DFT results

With r2SCAN+rVV10, we obtain for Pd (001) on HfGeO₄ (001) (scheelite type) (remark: this method failed a lab check: a work of adhesion's change between two substrates) a work of separation of 1.08 J/m², a work of adhesion (at most twice the metal's surface energy) of 1.08 J/m² and a contact angle of 119 degrees.
With HSE06, we obtain for α-P₄S₃ (remark: it relaxed far from the starting structure) a volume of 32.9 Å³/atom. In the lab, P4S3 (Pnma) shows a volume of 24.29 Å³/atom (diffraction).
Calculations on V5C2 [C2/c] with r2SCAN with the coupling to phonons yield a Sommerfeld coefficient γ in r2SCAN of 7.24 mJ/(mol K²).
Calculations on MnAt₂ [C2/m] with rVV10 (remark: doubtful) yield an electron effective mass of 1.25 m_e.
With r2SCAN, we obtain for PrPtSb [P6₃mc] a colour CIELAB (L*) of 74, a colour CIELAB (a*) of 2, a colour CIELAB (b*) of 9 and a colour CIELAB (C*) of 9.
With r2SCAN+DMFT at 600 K with a fixed double counting, paramagnetic, we obtain for CoPd₁₁Tl₁₂ [Fmmm] (double counting: fixed, bands: r2scan, kelvin: 600) a paramagnet's gap by DMFT of 0.0 eV, a mass enhancement by DMFT of 1.18, an electronic heat capacity coefficient γ by DMFT, per formula unit of 40.0 mJ/(mol K²), a paramagnet's largest lasting local moment along one axis by DMFT of 0.68 μB and a largest instantaneous local moment along one axis by DMFT of 1.60 μB.
With r2SCAN, we obtain for InHf₂SbS₆ [P3̄1m] a volume of 27.6 Å³/atom.
Calculations on La₂TiPd₃Sb₄ [P4̄m2] with r2SCAN + spin-orbit coupling yield a magnetic anisotropy constant of -0.28 MJ/m³, a magnetic anisotropy energy of -0.40 meV per magnetic atom and a spin magnetisation of 0.09 T.
With r2SCAN, we obtain for Ca₂PdCu [P2₁/m] a field gradient Vzz (Pd) of 4.50 ×10²¹ V/m², a field gradient's asymmetry (Pd) of 0.41, a quadrupole coupling size (Pd) of 71.8 MHz, a highest NQR line (Pd) of 20.9 MHz, a field gradient Vzz (Cu) of 3.76 ×10²¹ V/m² and a field gradient's asymmetry (Cu) of 0.84.
Calculations on TlBaTeBr [R3̄m] with r2SCAN+rVV10 yield a field gradient Vzz (Te) of -6.23 ×10²¹ V/m², a field gradient's asymmetry (Te) of 0.00, a field gradient Vzz (Br) of 0.21 ×10²¹ V/m², a field gradient's asymmetry (Br) of 0.00, a quadrupole coupling size (Br) of 1.57 MHz and a highest NQR line (Br) of 0.784 MHz.
Calculations on electron carriers in Y₆MoO₁₂ [R3̄] with r2SCAN + spin-orbit coupling (remark: The electrons are so heavy that they may hop rather than move in bands, which the calculation assumes) yield a Seebeck coefficient at 300 K (doping 1e+18 per cm³) of -739 μV/K, a Seebeck coefficient at 300 K (doping 1e+19 per cm³) of -541 μV/K, a Seebeck coefficient at 300 K (doping 1e+20 per cm³) of -342 μV/K and a Seebeck coefficient at 300 K (doping 1e+21 per cm³) of -136 μV/K.
Calculations on α-KHF₂ with r2SCAN yield a quadrupole coupling size (H) of 0.054 MHz, a highest NQR line (H) of 0.041 MHz, a field gradient Vzz (F) of 9.94 ×10²¹ V/m² and a field gradient's asymmetry (F) of 0.07.
Calculations on L12 CrNi₃ ([001] axis strained uniaxially by +1%) with SevenNet-l3i5 (machine-learned potential) (remark: without LO-TO splitting) yield a highest zone-center phonon of 284 cm-1.
With r2SCAN, we obtain for Rb₂CmO₃ [C2/m] an electrons per atom (filled shells, Rb 4p) of 5.9, a band centre from the Fermi level (filled shells, Rb 4p) of -10.75 eV, an electrons per atom (filled shells, Cm 6d) of 1.4, a band centre from the Fermi level (filled shells, Cm 6d) of -2.81 eV, an electrons per atom (filled shells, Cm 5f) of 6.9 and a band centre from the Fermi level (filled shells, Cm 5f) of -1.98 eV.
Calculations on BiSb [R3m] with optB86b-vdW yield a density of 8.25 g/cm³ and a states at Fermi level of 0.04 per eV per atom. Measurements on BiSb (R-3m) find a density of 8.392 g/cm³ (284.15 K, specific gravity of Bi-Sb alloy).
Calculations on C-type La₂O₃ (evaluated at temperature T = 300 K) with r2SCAN yield a lattice thermal conductivity of 6.5 W/(m K), an isotopically pure lattice thermal conductivity of 6.5 W/(m K), a lattice thermal conductivity in 100 nm grains of 3.6 W/(m K), a lattice thermal diffusivity of 3.3 mm²/s, an isochoric heat capacity of 1.95 MJ/(m³ K) and a heat capacity weighted anharmonic linewidth percent of frequency of 2.3.
Calculations on electron carriers in Ag₃AsS₄ [Pmn2₁] with HSE06 + spin-orbit coupling yield a highest power factor over relaxation time (300 K) of 1.8 ×10¹⁰ W/(m K² s), a highest power factor over relaxation time (600 K) of 4.8 ×10¹⁰ W/(m K² s) and a highest power factor over relaxation time (900 K) of 9.1 ×10¹⁰ W/(m K² s).
With HSE06, we obtain for Nb3Ru2Cu [P4/mmm] a density of states within about 0.2 eV of the Fermi level of 0.739 states/eV per atom.
With r2SCAN+rVV10, we obtain for Ru(0001) on AlF3(11−20) (rhombohedral trifluoride structure) (remark: this method failed a lab check: a work of adhesion's change between two substrates) a work of separation of 0.44 J/m², a work of adhesion (at most twice the metal's surface energy) of 0.44 J/m² and a contact angle of 150 degrees.
Calculations on YCuSe₂ [P3m1] with r2SCAN yield a mean phonon frequency (Y) of 141 cm-1, a mean phonon frequency (Cu) of 110 cm-1 and a mean phonon frequency (Se) of 149 cm-1.
With r2SCAN+rVV10, we obtain for amorphous ITZO (In:Sn:Zn = 41:32:27) (remark: a learned potential made the glass) a density of 6.53 g/cm³.
With HSE06, we obtain for a pair made of a C-for-O substitution and an interstitial F atom (C_O–Fᵢ) in bixbyite In₂O₃ (remark: C_O–F_i(+2) can rearrange into a lower defect; shallow levels aren't counted) a lowest stable charge of 2 e.
Calculations on Mg vacancy in MgGa2Se2S2 [R-3m] with HSE06 yield a transition level below conduction band (+2/0) of 1.64 eV, a transition level above valence band (0/-2) of 1.30 eV and a transition level below conduction band (0/-2) of 1.08 eV.
With rev-vdW-DF2, we obtain for Hf₃Zr₃Ge₂N [P3̄1m] ((2,2) superlattice) a density of states within about 0.4 eV of the Fermi level of 0.805 states/eV per atom.